r2SCAN+SOC gives WMo2 (space group P-1) ((010) in-plane biaxial strain of +3%) a volume of 16.3 Å³ per atom.

PET-OMat-S (machine-learned potential) predicts that Li3CoO (space group R-3m) (remark: doubtful) has a volume of 12.2 Å³ per atom.

HSE06+D3 predicts that alpha-O (space group C2/m) has a volume of 18.9 Å³ per atom.

PET-OMAD-S (machine-learned potential) gives Zn7STe6 (space group R-3m) a volume of 21.6 Å³ per atom.

PBEsol gives KS3 (space group C2) a volume of 29.4 Å³ per atom.

PBEsol predicts that chiral clathrate Ba6Ge25 has a volume of 24.6 Å³ per atom.

OFR2 predicts that MgAg2SiSSe3 (space group Cm) has a volume of 23.7 Å³ per atom.

r2SCAN predicts that Ti6ReOs4Bi (space group P4/nmm) has a volume of 17.2 Å³ per atom.

r2SCAN+rVV10 gives CsSc2O2N (space group P-3m1) a volume of 14.3 Å³ per atom.

EAM (force field) gives Pd4Ag3 (space group I4/mmm) a volume of 15.7 Å³ per atom.

HSE06 predicts that AlAg (space group P-6m2) (superlattice with 1/1 periodicity) has a volume of 16.7 Å³ per atom. In experiments on AlAg (R-3m), the volume is 17.18 Å³/atom (diffraction).

PBEsol predicts that InMn2Rh3 (space group P4/mmm) ([001] axis strained uniaxially by -0.8%) has a volume of 14.3 Å³ per atom.

r2SCAN predicts that Ba2Nb2TeO10 (space group Pbca) has a volume of 15.1 Å³ per atom. Measurements on it find a volume of 14.90 Å³/atom (diffraction).

r2SCAN predicts that Ca2PdAg (space group P4/mmm) has a volume of 23.3 Å³ per atom.

r2SCAN gives ordered Cd0.125Zn0.875Se (space group P3m1) a volume of 23.5 Å³ per atom.

r2SCAN+rVV10 gives ScS2 (space group P-1) a volume of 19.9 Å³ per atom.